With PET-OMat-S (machine-learned potential), we obtain for GaB₄As₅ (#44) a lowest q = 0 optical phonon frequency ν_opt (minus sign if imaginary) of 89.02 cm^-1. With r2SCAN, we obtain for a neutral Mg vacancy (site 1 of 2) in Mg2CdZnO4 (P4/mmm) (32-atom cell) an average outward breathing displacement of the defect's nearest neighbours of 0.165 Å and a maximum change in position of a host atom of 0.209 Å. Calculations on Y₂Fe₂Si₂B (#12) with r2SCAN yield a bulk elastic modulus of 101 GPa. With r2SCAN, we obtain for Y2MnScS6 (P21/c) an RMS atomic displacement (Y, a axis, 298 K) of 0.097 Å, an RMS atomic displacement (Y, b axis, 298 K) of 0.081 Å, an Y c-axis RMS displacement at 298 K of 0.112 Å, an RMS atomic displacement (Mn, a axis, 298 K) of 0.088 Å, an RMS atomic displacement (Mn, b axis, 298 K) of 0.096 Å and a Mn c-axis RMS displacement at 298 K of 0.087 Å. With r2SCAN+rVV10, we obtain for a-Ge₁₈Se₈₂ (remark: a learned potential made the glass) an isochoric specific heat capacity from harmonic phonons at 100 K of 0.221 kJ/(kg K), an isochoric specific heat capacity from harmonic phonons at 150 K of 0.264 kJ/(kg K), an isochoric specific heat capacity from harmonic phonons at 200 K of 0.285 kJ/(kg K), an isochoric specific heat capacity from harmonic phonons at 250 K of 0.297 kJ/(kg K), an isochoric specific heat capacity from harmonic phonons at room temperature of 0.303 kJ/(kg K) and an isochoric specific heat capacity from harmonic phonons at 400 K of 0.311 kJ/(kg K). With HSE06, we obtain for Sr₂Fe₃Sb(PO₄)₆ (#146) a calculated Eg of 4.00 eV. Calculations on Ag₂CuF₄ (#64) (ε_biax = +1% in the (001) plane, all other strains zero) with PBEsol+U+D3(BJ) yield a net spin moment of 0.14 μB/atom. With r2SCAN+U, we obtain for a randomly mixed alloy of CaV₀.₁₂₅Ti₀.₈₇₅O₃ (#62) an average V–O bond length of 1.94 Å and an average Ti–O bond length of 1.96 Å. With r2SCAN+rVV10, we obtain for amorphous Sb54Te46 (remark: a learned potential made the glass) an isochoric specific heat capacity from harmonic phonons at 100 K of 0.170 kJ/(kg K), an isochoric specific heat capacity from harmonic phonons at 150 K of 0.185 kJ/(kg K), an isochoric specific heat capacity from harmonic phonons at 200 K of 0.192 kJ/(kg K), an isochoric specific heat capacity from harmonic phonons at 250 K of 0.195 kJ/(kg K), an isochoric specific heat capacity from harmonic phonons at room temperature of 0.196 kJ/(kg K) and an isochoric specific heat capacity from harmonic phonons at 400 K of 0.198 kJ/(kg K). Calculations on Zr₆InSb (#200) with r2SCAN yield a maximum local magnetic moment of 0.15 μ_B, a μ_0M_s of 0.12 T, a magnitude of the spin polarization at the Fermi level of 8 % and a lowest energy among non-FM spin configurations, referenced to FM of 6 meV per magnetic atom. With evGW0@r2SCAN, we obtain for CaAl2As2 (P63/mmc) a calculated minimum direct band gap of 2.143 eV. Calculations on HgInGaSe₄ (#82) with r2SCAN+rVV10 yield a barycentre of the filled part of the Ga 4s band referenced to the valence band edge Ev of -7.06 eV, a n(Ga 4p) per atom summed over filled states of 1.8, a n(Se 4p) per atom summed over filled states of 4.6 and a barycentre of the filled part of the Se 4p band referenced to the valence band edge Ev of -2.24 eV. With r2SCAN, we obtain for La₂Ga₂Al (#127) an EFG Vzz (La) of 5.83 ×10²¹ V/m², an asymmetry parameter of the electric field gradient at La of 0.57, a magnitude of e²qQ/h at the La site of 29.0 MHz, a highest nuclear quadrupole resonance frequency of lanthanum of 6.00 MHz, an EFG Vzz (Ga) of -7.00 ×10²¹ V/m² and an asymmetry parameter of the electric field gradient at Ga of 0.67. Calculations on Sr₆YFe(BO₃)₆ (#148) (calculated at 600 K) with r2SCAN+U yield a phonon frequency below which 50% of the heat is carried for a grain size of 100 nm of 55 cm^-1 and a phonon frequency below which 90% of the heat is carried for a grain size of 100 nm of 209 cm^-1. With r2SCAN shifted to the HSE06 gap, we obtain for BaCa(SeO4)2 (R-3) a static refractive index n(0) of 1.72, an electronic contribution to the dielectric constant of 2.95, a real refractive index (589 nm) of 1.74, a Δn (long-wavelength limit) of 0.022, a birefringence at 589 nm of 0.023 and an Abbe value of 57. Calculations on double perovskite NaLa₂RuO₆ with r2SCAN yield a mean atomic volume of 13.3 Å^3/atom. In the lab, it shows a volume of 13.24 Å³/atom (diffraction). With r2SCAN, we obtain for MgZnGeS₄ (#82) (uniaxial strain ε = +2.4% along [110]) a lowest q = 0 optical phonon frequency ν_opt (minus sign if imaginary) of 108.8 cm^-1, a mean high-frequency relative permittivity of 5.009 and a long-wavelength index of refraction (isotropic average) of 2.238. With r2SCAN, we obtain for Pd₃Cu₅ (#65) an electronic density of states at the Fermi level N(EF) of 0.35 per eV per atom. Calculations on KSrCdBr₅ (#15) with r2SCAN+rVV10 yield an EFG Vzz (K) of 1.82 ×10²¹ V/m², an asymmetry parameter of the electric field gradient at K of 0.16, a magnitude of e²qQ/h at the K site of 2.65 MHz, a highest nuclear quadrupole resonance frequency of potassium of 1.33 MHz, an EFG Vzz (Sr) of -5.04 ×10²¹ V/m² and an asymmetry parameter of the electric field gradient at Sr of 0.23. With HSE06, we obtain for Ba2TiO4 (P21/c) a heat of formation of -3.12 eV atom⁻¹. Measurements on it find a formation enthalpy of -2233.4 kJ/mol (monoclinic, 298 K). With LDA, we obtain for ZrVSi₂O₇ (#5) (FM) a net spin moment of 0.27 μB/atom. Calculations on CsTmSiS₄ (#19) with r2SCAN+rVV10 yield an elastic tensor component C11 of 63.9 GPa, an elastic tensor component C12 of 16.7 GPa, an elastic tensor component C13 of 10.7 GPa, an elastic tensor component C22 of 80.7 GPa, an elastic tensor component C23 of 11.7 GPa and an elastic tensor component C33 of 52.9 GPa. Calculations on Ag₃AsS₄ (#218) with r2SCAN yield an electron density-of-states effective mass of 0.23 mₑ, a Nc at room temperature of 2.8e+18 per cm³, an E_CB2 − E_CB1 of 0.31 eV, a hole mass of 1.0 mₑ, a DOS effective mass m*_DOS (holes) of 3.5 mₑ and a 300 K effective density of valence-band states NV of 1.6e+20 per cm³. Calculations on LuAuSi (#187) with HSE06 yield a calculated Eg (with SOC) of 0.00 eV.